First-principles data

Ti2VB4C in R-3m by DFT-r2SCAN -> magnetic moment 0.00 μB/atom
Co3PdN in Pm-3m by DFT-PBE -> largest atomic moment 1.53 μB, magnetisation 1.10 T, size of the spin polarisation at Fermi level 73 %, lead of parallel spins over the best other order 85 meV per magnetic atom [experimental value: Co3PdN (Pm-3m): ordered moment = 1.2 μB (film, for Co, magnetometry)]
Pd2SnTe3Se3 in R3 by r2SCAN+rVV10 -> volume 23.9 Å³/atom
Cu2WTe4 (copper tungsten telluride) in P-42m by r2SCAN+rVV10 -> magnetic moment 0.00 μB/atom
CdMnSe2 (cadmium manganese selenide) in R-3m, under biaxial strain of -1.2% in the (0001) plane by MACE-MPA-0 (machine-learned potential) -> volume 21.9 Å³/atom
Li6Mg3Si2 (lithium magnesium silicide) in Pmm2 by DFT-HSE06 -> calculated band gap 0.00 eV
Ru3GaSiP in P2_12_12_1 by r2SCAN with spin-orbit coupling -> valley splitting of the valence edge in r2SCAN 0.000 meV
Sc2InAlN4 in Cmmm by DFT-r2SCAN -> volume 11.0 Å³/atom
rock-salt CaTe in Fm-3m, +2% biaxial strain in the (001) plane, other dimensions held by PBE+D3 -> calculated band gap 1.60 eV [experimental value: unstrained CaTe (Fm-3m): optical gap = 4.1 eV]
L12 TiRh3 by PET-OMat-S (machine-learned potential) (remark: without LO-TO splitting) -> highest zone-center phonon 212 cm-1
BaPdBi in P213 by r2SCAN+rVV10 -> volume 31.6 Å³/atom
NiAs-type SnCu in P63/mmc by vdW-DF-cx -> lowest optical phonon at the zone centre (negative if imaginary) 112.8 cm⁻¹